First-principles data

formula, space group, case, method, result, observed
Ir2AlGe2, No. 164, element: Ge, "a learned potential, harmonic, at constant volume, on a structure that the potential relaxed and DFT didn't", MLIP harmonic C_V(298 K) 116.5 J/(mol K), -
hexagonal LiZnSb, No. 186, temperature: 300, "PET-OMAD, anharmonic (SCPH), at 300 K (on a structure that the potential relaxed and DFT didn't)", "equilibrium volume at 300 K (SCPH, MLIP) 20.14 A^3/atom; vibrational entropy at 300 K from SCPH with a machine-learning potential 107.7 J/(mol K)", -
AlN, -, at 15 GPa, DFT (PBEsol), entropy at 298.15 K 19.594 J/(mol K), "AlN (P63mc) at ambient pressure: standard entropy = 20.2 J/(mol K) (298.15 K, evaluated compilation)"
ordered PdIn0.5Al0.5, No. 225, -, "a learned potential, harmonic, at constant volume, on a structure that the potential relaxed and DFT didn't", MLIP harmonic C_V(298 K) 47.6 J/(mol K), -